Simulation summary

Measurements on AgAlO2 (P63/mmc) find a volume of 11.09 Å³/atom (diffraction). 2H delafossite AgAlO2 was studied in MACE-MPA-0 (machine-learned potential), where its volume equals 11.5 Å³/atom.
Cu2CoTi3(PO4)6 (#1) was studied in r2SCAN+U, where its electrons per atom (filled shells, P 3p) equals 1.0, its band centre from the valence band top (filled shells, P 3p) equals -6.54 eV, its electrons per atom (filled shells, O 2p) equals 5.0 and its band centre from the valence band top (filled shells, O 2p) equals -4.34 eV.
B2PAs (110) (#122) (slab thickness = 11.5 Å) was studied in HISS (remark: doubtful: it includes the strain energy of another functional's geometry), where its surface energy equals 2.00 J/m2.
Within r²SCAN, Ni2PtSi (#69) is found to have a states at Fermi level with spin-orbit coupling of 0.30 per eV per atom and a cohesive energy with spin-orbit coupling of 5.18 eV/atom.
Within r2SCAN+rVV10, CsTl3Sn4S6 (100) (#2) is found to have a surface energy of 0.29 J/m2.
Hg2SnSiAs4 (#82) was studied in r2SCAN+rVV10, where its shear modulus equals 29 GPa and its Young's modulus equals 75 GPa.
The (110) surface of pyrochlore Y2Ti2O7 (Fd-3m) (atoms: as cut) was studied in band alignment in G0W0 (on r2SCAN's bands), where its surface ionisation energy by G0W0 equals 6.69 eV and its surface electron affinity by G0W0 equals 1.86 eV.
Ca2Mg3Zn (#166) was studied in r²SCAN, where its electrons per atom (filled shells, Zn 3d) equals 10 and its band centre from the Fermi level (filled shells, Zn 3d) equals -7.15 eV.